Calculated properties

α-bismuth monoiodide by hybrid DFT (HSE06) -> calculated band gap Eg 1.2 eV [measured: band gap 0.17 eV (roughly, a direct gap, at 80 K, by angle-resolved photoemission, on a single crystal)]